Simulation summary

Task: estimate the r²SCAN+rVV10 result for P3221 SiO2(10-10) on R-3m NaScO2(0001).
Answer: shortest distance across 1.62 Å

Task: estimate the r²SCAN+rVV10 result for PbGd2I2 (P-3m1).
Answer: formation energy -1.22 eV/atom

Task: estimate the r2SCAN result for CaAu2Ge (Pnma).
Answer: mean Bader basin volume (Ca) 13.2 Å³, mean Bader basin volume (Au) 24.4 Å³ and mean Bader basin volume (Ge) 18.7 Å³

Task: estimate the MACE-MPA-0 (machine-learned potential) result for Mg2CdZnSe4 (P-4m2) (remark: without LO-TO splitting).
Answer: highest zone-center phonon 315 cm-1

Task: estimate the r²SCAN with spin–orbit coupling result for Ca2MgAsP (Cmc21).
Answer: undoped Seebeck coefficient with scattering by density of states (900 K) -827 μV/K

Task: estimate the r2SCAN result for ZrMo2O6 (P21/c).
Answer: volume 11.5 Å³/atom

Q: What does PBEsol give for CaCd2P2 (P-3m1) (-1% biaxial strain parallel to (0001))?
A: The lattice constant a is 4.210 Å, the lattice constant c is 6.979 Å, the density is 5.067 g/cm³, the mean distance to the nearest neighbour is 2.655 Å, the shortest distance from Cd to its first shell of neighbours is 2.583 Å and the longest distance from Cd to its first shell of neighbours is 3.091 Å.
Measurements on unstrained CaCd2P2 (CaAl2Si2 type, P-3m1) find a density of 4.87 g/cm³ (X-ray density, X-ray diffraction). Measurements on unstrained CaCd2P2 (P-3m1) find a = 4.277, c = 7.031 Å (diffraction).

Task: estimate the r²SCAN with spin–orbit coupling result for MgIn2SnAs4 (I-42m) (remark: The undoped crystal's own electrons and holes change the coefficient by 10 μV/K or more up to 10¹⁸ per cm³ at 600 K and up to 10¹⁹ at 900 K, and the second set's often at heavier doping and lower temperature too. Those values hang on the gap, and on giving electrons and holes the same relaxation time. r2SCAN usually makes a gap too narrow. HSE06 gives these bands a gap of 0.85 eV).
Answer: undoped Seebeck coefficient (300 K) -761 μV/K, undoped Seebeck coefficient (600 K) -361 μV/K and undoped Seebeck coefficient (900 K) -229 μV/K

Q: What does r2SCAN give for ErHSe (P-6m2) (remark: 4f levels left out)?
A: The energy above hull is 0.0 meV/atom and the density is 8.56 g/cm³.

Q: What does r2SCAN give for Cs2CeCu3F12 (R-3m)?
A: The electron density of states mass is 35 m_e, the effective density of conduction states at 300 K is 5.2e+21 per cm³, the distance to the next conduction band of its spin is 0.19 eV, the distance to the conduction bottom of the other spin is 0.01 eV, the hole mass is 17 m_e and the hole density of states mass is 8.4 m_e.

Task: estimate the r²SCAN+U result for Rb4Pu3O10 (P21/c).
Answer: volume 17.3 Å³/atom

Q: What does r²SCAN+rVV10 give for Mg2P2Se6 (R-3)?
A: The energy above hull is 0.0 meV/atom, the cohesive energy is 3.42 eV/atom and the density is 4.06 g/cm³.

Task: estimate the r2SCAN result for Ti3Co (Immm) (shear strain of +1.5% between the [100] and [001] directions).
Answer: lowest optical phonon at the zone centre (negative if imaginary) 143.5 cm⁻¹

Q: What does HSE06 give for Ac2TeSe2 (P-3m1)?
A: The calculated least direct gap is 3.00 eV, the calculated band gap with spin-orbit coupling is 2.49 eV and the calculated least direct gap with spin-orbit coupling is 2.79 eV.

Q: What does HSE06 give for strontium nickel molybdate (I4/m)?
A: The calculated least direct gap is 3.38 eV.

Q: What does r2SCAN give for Pd5Pt2Au5 (C2/m)?
A: The plasma frequency is 5.13 eV, the rms Fermi velocity is 4.24 ×10⁵ m/s, the resistivity times mean free path is 9.91 ×10⁻¹⁶ Ω m², the lowest plasma frequency is 4.63 eV, the highest plasma frequency is 5.52 eV and the resistivity times mean free path along best axis is 8.54 ×10⁻¹⁶ Ω m².